Compound, Space group, measured, Theory, Result
gallium telluride, R3m, GaTe (C2/m): bulk modulus 36.1 GPa (high-pressure diffraction), r2SCAN+rVV10, gap slope with pressure -233 meV/GPa; calculated gap slope with log volume 5.22 eV; calculated least direct gap slope with log volume 1.31 eV; hydrostatic bulk modulus 22.4 GPa
KCo5S8, C2/m, -, DFT-r2SCAN, gap slope with pressure -38.5 meV/GPa; calculated gap slope with log volume 3.07 eV; calculated least direct gap slope with log volume 1.22 eV; hydrostatic bulk modulus 79.7 GPa
Fe-langasite Sr3Fe3SbSi2O14, -, -, r2SCAN+U, gap slope with pressure -2.1 meV/GPa; calculated gap slope with log volume 0.22 eV; calculated least direct gap slope with log volume 0.23 eV; log moment slope with log volume 0.06; hydrostatic bulk modulus 101 GPa
C6H2CaO4S, Pbcm, -, r2SCAN+rVV10, gap slope with pressure -51.6 meV/GPa; calculated gap slope with log volume 2.33 eV; calculated least direct gap slope with log volume 1.78 eV; hydrostatic bulk modulus 45.2 GPa